Computed values

When Cr on Ta's site in amorphous Ta2O5 (mean over sites) is calculated with HSE06 (remark: this method missed its lab check; a learned potential made the glass; often inside a band), the vertical transition level (0 → +1), depth below the conduction band minimum is 4.86 eV, the vertical CTL (-2 → -3) vs. VBM is 5.27 eV and the vertical transition level (-2 → -3), depth below the conduction band minimum is -0.36 eV. We ran r2SCAN+rVV10 on Pm-3m ScPd3(100) on Fd-3m ZnRh2O4(100) and found that its closest atomic contact across the interface is 1.96 angstrom and its interface dipole potential step ΔV is -0.79 eV. When ScAgSn (No. 187) is calculated with PBEsol, the calculated E_gap is 0.00 eV. We ran TM on MnRu2Sb (No. 225) and found that its V/N is 14.7 Å3/atom. We ran AM05+U on CsRbLi2Zn2O4 (No. 21) and found that its effective mass of electrons is 0.33 m_0. We ran r2SCAN on SrNi2Ga2 (No. 129) and found that its reflectivity at 450 nm is 53 %, its reflectivity at 550 nm is 62 %, its reflectivity at 633 nm is 65 % and its reflectivity at 650 nm is 66 %. We ran optB86b-vdW on Ag and found that its lattice parameter along the a axis is 4.094 angstrom. When Ag (Fm-3m) is measured, a = 4.09 Å (fcc, in calcined multiphase oxide composite powder, XRD Rietveld refinement). When Na2(OH)Cl (No. 11) is calculated with r2SCAN, the electric field gradient Vzz at O is 13.7 ×10²¹ V/m², the ηQ(O) is 0.00, the modulus of the oxygen nuclear quadrupole coupling e²Qq/h is 8.48 MHz, the highest nuclear quadrupole resonance frequency of oxygen is 2.54 MHz, the electric field gradient Vzz at H is 4.53 ×10²¹ V/m² and the ηQ(H) is 0.00. We ran r2SCAN on Th5Pb4 (No. 193) and found that its formation energy from the elements is -0.50 eV/atom. When ZnHfO3 (No. 161) is calculated with HSE06, the calculated E_gap is 5.38 eV. When keatite (SiO2) (uniaxial strain ε = +0.75% along [001]) is calculated with CHGNet 0.3.0 (machine-learned potential), the V/N is 14.7 Å3/atom. When unstrained SiO2 (P41212) is measured, the volume is 13.34 Å³/atom (diffraction). When SrPdAuZn (No. 160) is calculated with r2SCAN, the hyperbolic window width is 0.00 eV and the average interband dielectric loss factor ε″ over the 800–2500 nm band is 40. We ran HSE06 on TlFeTe2 (No. 14) and found that its V/N is 34.6 Å3/atom. We ran r2SCAN on Ho2SbO2 (I4/mmm) and found that its number of electrons in occupied 5d states per Ho atom is 1.4, its DOS-weighted average of E − EF over occupied Ho 5d states is -4.47 eV, its number of electrons in occupied 5s states per Sb atom is 1.7, its DOS-weighted average of E − EF over occupied Sb 5s states is -8.96 eV, its number of electrons in occupied 5p states per Sb atom is 3.8 and its DOS-weighted average of E − EF over occupied Sb 5p states is -1.98 eV. When RbEu(SO4)2 (No. 15) (at T = 600 K) is calculated with r2SCAN, the cubic anharmonicity of the forces at classical thermal amplitudes as a percentage of the harmonic term is 19, the 4ph percentage of the scattering rate of heat-carrying modes is 23 and the percentage contribution of tunneling to thermal conductivity is 44. We ran HSE06 on Ca2ScCrO6 (P21/c) and found that its max abs(m) in Cr atomic spheres is 0.92 μ_B.